1. CaCdSe<sub>4</sub>Zn<sub>2</sub> (#25): DFT-PBEsol calculated band gap 1.1 eV
2. Ba<sub>2</sub>CaO<sub>6</sub>Se (#225), hole transport: HSE06 + SOC Seebeck coefficient at 600 K (doping 1e+18 per cm³) 828 μV/K, Seebeck coefficient at 600 K (doping 1e+19 per cm³) 630 μV/K, Seebeck coefficient at 600 K (doping 1e+20 per cm³) 432 μV/K, Seebeck coefficient at 600 K (doping 1e+21 per cm³) 234 μV/K
3. Ag<sub>3</sub>O<sub>8</sub>Pd<sub>3</sub>Rh (#2): DFT-r2SCAN magnetisation 0.052 T, spin polarisation at Fermi level 7 %
4. ordered CaIrIn<sub>1.5</sub>Ga<sub>0.5</sub> (#8): DFT-r2SCAN shear modulus 25.8 GPa, Young's modulus 69.2 GPa, Poisson ratio 0.34, density 8.46 g/cm³, hydrostatic bulk modulus 71.0 GPa, universal anisotropy index 4.6
5. ordered In<sub>0.6</sub>Ga<sub>0.4</sub>P<sub>0.8</sub>Sb<sub>0.2</sub> (010) (#8), d<sub>slab</sub> = 6.2 Å: DFT-HSE06 mean distance to the nearest neighbour 2.449 Å, distance between the film's outermost nuclei 4.824 Å, shortest distance between two atoms 2.317 Å
6. ordered Hf<sub>0.5</sub>Ti<sub>1.5</sub>P (#107): r2SCAN+SOC density of states within about 0.2 eV of the Fermi level 0.501 states/eV per atom
7. half-Heusler AlLiSi: r2SCAN + SOC (remark: The undoped crystal's own electrons and holes change the coefficient by 10 μV/K or more up to 10¹⁹ per cm³ at 600 K and up to 10²⁰ at 900 K, and the second set's often at heavier doping and lower temperature too. Those values hang on the gap, and on giving electrons and holes the same relaxation time. r2SCAN usually makes a gap too narrow. HSE06 gives these bands a gap of 0.47 eV) undoped Seebeck coefficient (300 K) 41 μV/K, undoped Seebeck coefficient (600 K) 42 μV/K, undoped Seebeck coefficient (900 K) 40 μV/K
8. BBaBiS<sub>4</sub> (#12): GW (G₀W₀@r2SCAN) calculated band gap 3.2 eV; vs measured: band gap = 2.34 eV (experimental value quoted from Geng et al.)
9. S<sub>4</sub>Tm<sub>3</sub> (#65): r2SCAN+rVV10 width of the clear window above the lowest plasmon 1.61 eV, width of the hyperbolic range of photon energy 0.26 eV, chroma C* 14, lightness L* 38, redness a* -4, yellowness b* -13
10. PaCu2Sn (P63/mmc): DFT-r2SCAN net magnetic moment 0.0 μB/atom
11. NaNp<sub>3</sub>Rb<sub>2</sub>S<sub>8</sub> (#7): r2SCAN+rVV10 nearest neighbours (Np–S) 2.56 Å, nearest neighbours (Na–S) 2.80 Å, nearest neighbours (Rb–S) 3.27 Å
12. TeO3 (P6322), at 600 K: DFT-r2SCAN frequency below which heat is carried (50%) 99 cm-1, frequency below which heat is carried (90%) 204 cm-1
13. AgAs<sub>2</sub>LaZn (#156), n-type carriers: r2SCAN + SOC (remark: The undoped crystal's own electrons and holes change the coefficient by 10 μV/K or more up to 10¹⁸ per cm³ at 600 K and up to 10¹⁹ at 900 K, and the second set's often at heavier doping and lower temperature too. Those values hang on the gap, and on giving electrons and holes the same relaxation time. r2SCAN usually makes a gap too narrow. HSE06 gives these bands a gap of 0.71 eV) highest power factor over relaxation time (with a coefficient of at least 100 microvolt per K, 300 K) 15 ×10¹⁰ W/(m K² s)
14. AlCrLa<sub>3</sub>Se<sub>7</sub> (#1): r2SCAN+rVV10 nearest neighbours (Al–Se) 2.34 Å, nearest neighbours (Cr–Se) 2.61 Å, nearest neighbours (La–Se) 2.99 Å
15. ordered Zr<sub>0.5</sub>Ti<sub>0.5</sub>Se<sub>2</sub> (#10), Ti-site Mg (Mg<sub>Ti</sub>), substitution level 1/4: rVV10 density of states within about 0.4 eV of the Fermi level 0.338 states/eV per atom
16. LiPRh (#129): DFT-r2SCAN mean interband ε2 from 800 to 2500 nm 14